DFT results

- Hf₃SnO₈ in I4̄2m, (001)-plane biaxial strain: +3.6%, cell clamped out of plane: optB88-vdW calculated electronic band gap 3.26 eV
- Zn4S2SeTe in P-4m2: r2SCAN calculated electronic band gap 1.59 eV
- C₂₄H₁₆Cd₂N₁₈ in P1̄: HSE06 calculated electronic band gap 2.70 eV
- Ca₆HfSe₂S₆ in Fm3̄m: rev-vdW-DF2 calculated electronic band gap 2.15 eV
- tetragonal strontium nickel tungstate, +2% [001] uniaxial strain, lateral dimensions fixed: HSEsol calculated electronic band gap 3.83 eV; vs experiment: unstrained Sr2NiWO6 (I4/m): band gap 3.3 eV (powder, UV-vis diffuse reflectance)
- Na2CuAsS4 in I-4: r2SCAN calculated electronic band gap 1.57 eV
- potassium iodate (KIO₃) in Pmn2₁: PBE0-1/3+SOC calculated electronic band gap 5.12 eV; vs experiment: KIO3 (P1): optical gap 4.02 eV (single crystal, 298 K, optical absorption edge)
- SrNpBr₆ in R3̄: HSE06 calculated electronic band gap 2.93 eV
- (101̄0) SrSiV₂O₈ surface in P3̄, 4.6 Å thick: HSE06 calculated electronic band gap 3.70 eV
- BaTiNb₂O₈ in P3̄m1: DD-r2SCANH calculated electronic band gap 5.78 eV
- CdTiTeO₆ in P312, with the lattice vectors of MgTiTeO₆: DD-r2SCANH calculated electronic band gap 4.60 eV
- LaYCu₂O₄ in P3̄m1: HISS+SOC calculated electronic band gap 4.42 eV